DFT results

PET-OMAD-S (machine-learned potential) gives TiCuAg (P6/mmm) a shear modulus (Hill average) of 40.12 GPa, a Young's modulus (Hill average) of 109.2 GPa, an elastic constant C11 of 224.7 GPa, an elastic constant C12 of 125.9 GPa, an elastic constant C13 of 62.78 GPa and an elastic constant C33 of 236.1 GPa.
PET-MAD-S 1.6 (machine-learned potential) gives ScGaF$_6$ (Fm-3m) a shear modulus (Hill average) of 49.33 GPa, a Young's modulus (Hill average) of 128.3 GPa, an elastic constant C11 of 268.0 GPa, an elastic constant C12 of 26.45 GPa, an elastic constant C44 of 24.33 GPa and a Poisson's ratio (Hill average) of 0.300.
MACE-MPA-0 (machine-learned potential) gives AgInSe$_2$ (P2$_1$) a shear modulus (Hill average) of 10.10 GPa, a Young's modulus (Hill average) of 27.73 GPa, a highest zone-centre vibration of the computed cell of 210.8 cm⁻¹, a Poisson's ratio (Hill average) of 0.372, a longitudinal speed of sound in a polycrystal of 3.034 km/s and a transverse speed of sound in a polycrystal of 1.368 km/s. In experiments on AgInSe2 (I-42d), the longitudinal speed of sound is 3.3 km/s (by ultrasonic resonance interference, on a polycrystal). In experiments on AgInSe2 (tetragonal chalcopyrite, I-42d), the transverse speed of sound is 1.515 km/s (ceramic, ultrasonic resonance interference).
SevenNet-0 (machine-learned potential) predicts that CaMgSn2O6 (R3) has a shear modulus (Hill average) of 55.05 GPa, a Young's modulus (Hill average) of 143.9 GPa, a highest zone-centre vibration of the computed cell of 586.5 cm⁻¹, an energy of mixing from CaSnO3 and MgSnO3 in the R-3 structure of 13.57 meV/atom, a Poisson's ratio (Hill average) of 0.307 and a longitudinal speed of sound in a polycrystal of 6.178 km/s.